Computed values

Task: estimate the Stillinger-Weber (force field) result for Hg8S2Se3Te3 (space group No. 6).
Answer: VRH shear modulus G 16.84 GPa, modulus of elasticity (Hill average) 45.40 GPa, Poisson's ratio νH in the Hill approximation 0.348, polycrystalline longitudinal sound velocity 2.984 km s⁻¹, vt (polycrystal) 1.440 km s⁻¹ and Debye temperature derived from elastic moduli 156.4 K

Task: estimate the SevenNet-l3i5 (machine-learned potential) result for Y4PSe3 (space group No. 221) (on the lattice of Y4PTe3).
Answer: VRH shear modulus G 22.81 GPa, modulus of elasticity (Hill average) 55.41 GPa, C11 88.40 GPa, C12 4.36 GPa and C44 14.77 GPa

Task: estimate the DFT (PBE) result for SiGeO4 (space group No. 65).
Answer: VRH shear modulus G 157.2 GPa, modulus of elasticity (Hill average) 386.1 GPa, Poisson's ratio νH in the Hill approximation 0.228, polycrystalline longitudinal sound velocity 9.319 km s⁻¹ and vt (polycrystal) 5.529 km s⁻¹

Q: What does DFT (PBEsol) give for LiAlO2 (space group I41/amd)?
A: The VRH shear modulus G is 132.3 GPa, the modulus of elasticity (Hill average) is 311.6 GPa, the C11 is 333.9 GPa, the C12 is 119.5 GPa and the C13 is 94.23 GPa.

Task: estimate the SevenNet-0 (machine-learned potential) result for VW2MoC4 (space group No. 25).
Answer: VRH shear modulus G 129.9 GPa, modulus of elasticity (Hill average) 347.0 GPa, Poisson's ratio νH in the Hill approximation 0.335, polycrystalline longitudinal sound velocity 6.771 km s⁻¹, vt (polycrystal) 3.371 km s⁻¹ and Debye temperature derived from elastic moduli 519.0 K

Q: What does MACE-MPA-0+D3(BJ) (machine-learned potential) give for Y2SiGeO7 (space group Cm)?
A: The VRH shear modulus G is 49.53 GPa, the modulus of elasticity (Hill average) is 131.6 GPa, the Poisson's ratio νH in the Hill approximation is 0.329, the polycrystalline longitudinal sound velocity is 6.725 km s⁻¹, the vt (polycrystal) is 3.396 km s⁻¹ and the Debye temperature derived from elastic moduli is 473.4 K.

Task: estimate the PET-OMAD-S (machine-learned potential) result for CaAgTeF (space group P4/nmm).
Answer: VRH shear modulus G 22.87 GPa, modulus of elasticity (Hill average) 60.61 GPa, C11 95.32 GPa, C12 42.47 GPa, C13 44.44 GPa and C33 71.39 GPa

Task: estimate the PET-OMAD-S (machine-learned potential) result for Sc4AsP3 (space group Pm-3m).
Answer: VRH shear modulus G 56.41 GPa, modulus of elasticity (Hill average) 138.4 GPa, highest Γ-point phonon frequency of the simulation cell 303.5 cm⁻¹, energy relative to the composition-weighted average of ScAs and ScP in their Fm-3m forms 8.160 meV per atom, Poisson's ratio νH in the Hill approximation 0.227 and polycrystalline longitudinal sound velocity 6.401 km s⁻¹

Q: What does DFT (PBEsol) give for wurtzite SiGe (-1.6% biaxial strain in the (0001) plane)?
A: The VRH shear modulus G is 58.42 GPa, the modulus of elasticity (Hill average) is 144.4 GPa, the C11 is 182.6 GPa, the C12 is 55.70 GPa and the C13 is 35.73 GPa.

Q: What does DFT (PBEsol) give for GeSi3 (space group No. 115) (+3.6% biaxial strain in the (110) plane)?
A: The VRH shear modulus G is 54.81 GPa, the modulus of elasticity (Hill average) is 131.1 GPa, the total energy per atom referenced to zero strain is 24.37 meV per atom, the mean in-plane normal stress in the tension-positive convention is 4.999 GPa, the Poisson's ratio νH in the Hill approximation is 0.196 and the polycrystalline longitudinal sound velocity is 6.912 km s⁻¹.

Task: estimate the MACE-MPA-0 (machine-learned potential) result for cesium silver bismuth chloride (space group No. 123).
Answer: VRH shear modulus G 6.66 GPa, modulus of elasticity (Hill average) 17.57 GPa, C11 53.85 GPa, C12 9.27 GPa, C13 6.48 GPa and C33 16.56 GPa

Task: estimate the DFT (PBEsol) result for Zn2STe (space group No. 156) (+2% biaxial strain in the (0001) plane).
Answer: VRH shear modulus G 25.68 GPa, modulus of elasticity (Hill average) 66.38 GPa, C11 86.22 GPa, C12 36.62 GPa and C13 31.23 GPa

Task: estimate the DFT (PBEsol) result for calcium magnesium nitride (space group No. 164).
Answer: VRH shear modulus G 77.22 GPa, modulus of elasticity (Hill average) 186.7 GPa, C11 221.8 GPa, C12 65.31 GPa and C13 55.94 GPa

Q: What does DFT (PBEsol) give for lithium antimonide (space group No. 225)?
A: The VRH shear modulus G is 27.65 GPa, the modulus of elasticity (Hill average) is 65.13 GPa, the C11 is 48.41 GPa, the C12 is 26.33 GPa and the C44 is 50.22 GPa.

In experiments on CdS (P63mc), the shear modulus is 15 GPa (hexagonal, polycrystal, 293 K), the Young's modulus is 42 GPa, the C11 is 84.2 GPa (hexagonal (6mm), single crystal), the C12 is 52.08 GPa (hexagonal, single crystal, 298 K), the C13 is 51 GPa and the C33 is 93.7 GPa (300 K).
Task: estimate the PET-OMAD-S (machine-learned potential) result for hexagonal cadmium sulfide.
Answer: VRH shear modulus G 16.61 GPa, modulus of elasticity (Hill average) 45.62 GPa, C11 83.31 GPa, C12 52.24 GPa, C13 44.03 GPa and C33 94.25 GPa

Q: What does DFT (PBEsol) give for B1 calcium telluride?
A: The VRH shear modulus G is 25.64 GPa, the modulus of elasticity (Hill average) is 63.58 GPa, the C11 is 94.68 GPa, the C12 is 13.76 GPa, the C44 is 18.73 GPa and the highest Γ-point phonon frequency of the simulation cell is 172.1 cm⁻¹.

Task: estimate the EAM (force field) result for TiAgAl2 (space group No. 123) (remark: doubtful: it relaxed to a cell whose proportions differ from the given one's by over 8%).
Answer: VRH shear modulus G 22.23 GPa, modulus of elasticity (Hill average) 61.25 GPa, C11 108.8 GPa, C12 85.26 GPa, C13 70.96 GPa and C33 90.72 GPa

Experimentally, InSb (F-43m) has a shear modulus of 23 GPa (isotropic average). Experimentally, InSb (zincblende, F-43m) has a Young's modulus of 61.9 GPa (isotropic polycrystal average).
Task: estimate the AM05 result for wurtzite indium antimonide (remark: doubtful).
Answer: VRH shear modulus G 19.35 GPa, modulus of elasticity (Hill average) 50.23 GPa, C11 69.27 GPa, C12 33.15 GPa, C13 21.63 GPa and C33 81.57 GPa

Q: What does PET-OMAD-S (machine-learned potential) give for Al2B3N4P (space group Cm)?
A: The VRH shear modulus G is 105.4 GPa and the modulus of elasticity (Hill average) is 272.4 GPa.

Task: estimate the DFT (PBEsol) result for GaAlP2 (space group No. 156) (+1% uniaxial strain along [0001]).
Answer: VRH shear modulus G 47.90 GPa, modulus of elasticity (Hill average) 120.5 GPa, C11 154.7 GPa, C12 55.05 GPa and C13 37.92 GPa

Task: estimate the PET-MAD-S 1.6 (machine-learned potential) result for Ti2HfC3 (space group I4/mmm).
Answer: VRH shear modulus G 173.6 GPa, modulus of elasticity (Hill average) 413.9 GPa, C11 454.4 GPa, C12 125.7 GPa, C13 92.70 GPa and C33 486.4 GPa

Task: estimate the SevenNet-l3i5 (machine-learned potential) result for NaAu2Sb (space group No. 225).
Answer: VRH shear modulus G 3.52 GPa, modulus of elasticity (Hill average) 10.37 GPa, C11 62.30 GPa, C12 58.04 GPa, C44 4.94 GPa and Poisson's ratio νH in the Hill approximation 0.471

Task: estimate the PET-OMAD-S (machine-learned potential) result for KLiS (space group No. 129).
Answer: VRH shear modulus G 18.11 GPa, modulus of elasticity (Hill average) 44.96 GPa, C11 55.12 GPa, C12 14.15 GPa, C13 19.63 GPa and C33 44.39 GPa

As measured, unstrained BN (cubic, F-43m) has a shear modulus of 409 GPa, a Young's modulus of 850 GPa (ceramic, 298 K) and a Poisson's ratio of 0.15.
Task: estimate the DFT (PBEsol) result for boron nitride (space group No. 216) (-4.5% biaxial strain in the (001) plane).
Answer: VRH shear modulus G 431.8 GPa, modulus of elasticity (Hill average) 1004 GPa, total energy per atom referenced to zero strain 72.89 meV per atom, mean in-plane normal stress in the tension-positive convention -47.35 GPa and Poisson's ratio νH in the Hill approximation 0.163

Task: estimate the SevenNet-0 (machine-learned potential) result for Ba2SnRuO6 (space group No. 123).
Answer: VRH shear modulus G 68.91 GPa, modulus of elasticity (Hill average) 177.2 GPa, Poisson's ratio νH in the Hill approximation 0.285, polycrystalline longitudinal sound velocity 5.755 km s⁻¹, vt (polycrystal) 3.154 km s⁻¹ and Debye temperature derived from elastic moduli 432.8 K

Measurements on Si (Fd-3m) find a shear modulus of 64.1 GPa, a Young's modulus of 179 GPa, a C11 of 165.7 GPa (single crystal, 293 K, ultrasonic), a C12 of 63.94 GPa (cubic, single crystal, 298 K) and a C44 of 79.56 GPa (cubic, single crystal).
Q: What does DFT (PBE) give for diamond cubic Si (space group Fd-3m)?
A: The VRH shear modulus G is 62.47 GPa, the modulus of elasticity (Hill average) is 151.8 GPa, the C11 is 152.9 GPa, the C12 is 56.55 GPa and the C44 is 74.32 GPa.

Q: What does DFT (PBEsol) give for Ga2AlN3 (space group P-3m1)?
A: The VRH shear modulus G is 169.9 GPa, the modulus of elasticity (Hill average) is 413.5 GPa, the C11 is 520.4 GPa, the C12 is 127.0 GPa and the C13 is 82.97 GPa.

Task: estimate the DFT (PBEsol) result for GaBP2 (space group No. 115).
Answer: VRH shear modulus G 83.97 GPa, modulus of elasticity (Hill average) 203.3 GPa, highest Γ-point phonon frequency of the simulation cell 675.3 cm⁻¹, Poisson's ratio νH in the Hill approximation 0.211, polycrystalline longitudinal sound velocity 7.742 km s⁻¹ and vt (polycrystal) 4.686 km s⁻¹

Task: estimate the PET-OMAD-S (machine-learned potential) result for ZrTaGe2 (space group No. 166).
Answer: VRH shear modulus G 57.04 GPa, modulus of elasticity (Hill average) 150.3 GPa, C11 212.2 GPa, C12 84.50 GPa, C13 117.9 GPa and C33 172.6 GPa

Q: What does DFT (PBEsol) give for BaS3 (space group P-421m) (-1% biaxial strain in the (110) plane)?
A: The VRH shear modulus G is 27.18 GPa, the modulus of elasticity (Hill average) is 67.73 GPa, the total energy per atom referenced to zero strain is 1.547 meV per atom, the mean in-plane normal stress in the tension-positive convention is -1.004 GPa and the Poisson's ratio νH in the Hill approximation is 0.246.

Task: estimate the DFT (PBEsol) result for Cs2KLa3S6 (space group No. 12).
Answer: VRH shear modulus G 21.64 GPa, modulus of elasticity (Hill average) 55.10 GPa, highest Γ-point phonon frequency of the simulation cell 243.4 cm⁻¹, energy relative to the composition-weighted average of KLaS2 and CsLaS2 in their R-3m forms 12.80 meV per atom, Poisson's ratio νH in the Hill approximation 0.273 and polycrystalline longitudinal sound velocity 4.099 km s⁻¹

Q: What does DFT (PBE) give for Rb4ClF3 (space group No. 221)?
A: The VRH shear modulus G is 10.82 GPa, the modulus of elasticity (Hill average) is 27.46 GPa, the highest Γ-point phonon frequency of the simulation cell is 201.9 cm⁻¹, the energy relative to the composition-weighted average of RbCl and RbF in their Fm-3m forms is 79.94 meV per atom, the Poisson's ratio νH in the Hill approximation is 0.269 and the polycrystalline longitudinal sound velocity is 3.272 km s⁻¹.